Simulation summary

Crystal & Symmetry & Case & Theory & Remark & Result & experimental value \\
\hline
cubic strontium boride & Pm-3m & - & PBEsol & - & cell length a 4.175 Å; ρ 3.478 g cm⁻³; mean nearest-neighbour distance 1.889 Å; shortest B–neighbor distance in the first coordination shell 1.692 Å; maximum distance from B to its first-shell neighbors 1.756 Å & a = 4.198 Å (CaB6 type, 300 K, X-ray diffraction), density 3.42 g/cm³ (X-ray density) \\
orthorhombic barium zinc oxysulfide & Cmcm & - & HSEsol & - & theoretical direct gap E_g^dir 3.70 eV; ρ 5.52 g cm⁻³; energy above the convex hull of competing phases -21 meV atom⁻¹ & - \\
GaSb, doped with 10^19.6 cm⁻³ Zn, grown at 600 °C with anion share 0.5 & - & - & HSE (33% exact exchange) defect energies in mass action & in holes, at the solubility limit & log10 of the maximum achievable doping in cm⁻³ 20.44 & - \\
orthorhombic RbK2FeO4 & Fmm2 & double counting: following, kelvin: 600 & PBEsol+DMFT at 600 K, paramagnetic & - & maximum persistent local magnetic moment along one axis in the paramagnetic state (DMFT) 2.7 Bohr magnetons; largest unscreened (instantaneous) local moment along one axis within DMFT 3.00 Bohr magnetons & - \\
Mo3Si4 & I4/mmm & - & r2SCAN+rVV10 & - & V/N 14 Å^3/atom & - \\
orthorhombic TiTa2B4 & Immm & - & r2SCAN & - & V/N 10 Å^3/atom & - \\
hexagonal Na2IrSi3 & P63/mmc & - & PBE & - & ρ 5.52 g cm⁻³; energy above the convex hull of competing phases 42 meV atom⁻¹; cohesive energy of the solid 4.10 eV per atom; electronic density of states at the Fermi level N(E_F) 0.32 per eV per atom & - \\
rhombohedral MgGeTi2O6 & R3 & - & PBE & - & cell length a 5.196 Å; lattice constant c 14.46 Å & - \\
half-Heusler titanium nickel stannide & - & - & PBEsol & - & V/N 17 Å^3/atom & volume 17.44 Å³/atom (diffraction) \\
orthorhombic Cd2CuO3 & Immm & - & PBEsol & - & cell length a 3.160 Å; lattice parameter b 3.761 Å; lattice constant c 12.13 Å; ρ 7.748 g cm⁻³; mean nearest-neighbour distance 2.033 Å; shortest Cu–neighbor distance in the first coordination shell 1.880 Å & - \\
tetragonal Fe2PCl & P4mm & ultrathin sheet, 4-layer stack & rev-vdW-DF2 & doubtful & cleavage energy E_cl 0.5 J/m² & - \\
LaF3 & P63/mmc & - & r2SCAN+rVV10 & - & ρ 5.99 g cm⁻³; energy above the convex hull of competing phases 19 meV atom⁻¹; cohesive energy of the solid 6.26 eV per atom & LaF3 (P-3c1): cohesive energy 6.13 eV per atom (heats of formation); LaF3 (hexagonal, P-3c1): density 5.94 g/cm³ \\